DFT results

Within r2SCAN+rVV10, Al<sub>2</sub>Se<sub>3</sub> [Cc, no. 9] is found to have a calculated minimum direct band gap of 2.54 eV. As measured, it has a band gap of 3.1 eV. CdBa<sub>2</sub>I<sub>3</sub>Br<sub>3</sub> [P31m, no. 157] was studied in r2SCAN+rVV10, where its calculated minimum direct band gap equals 2.47 eV. Within r2SCANh, LuTaO4 [P21212] is found to have a calculated minimum direct band gap of 4.57 eV, a volumetric mass density of 9.32 g/cm3 and a decomposition energy (negative if stable) of 92 meV per atom. Experiment gives LuTaO4 (phase not stated) a density of 9.75 g/cm³. MoCl<sub>3</sub> [P-31m, no. 162] was studied in r2SCAN+U, where its calculated minimum direct band gap equals 3.71 eV.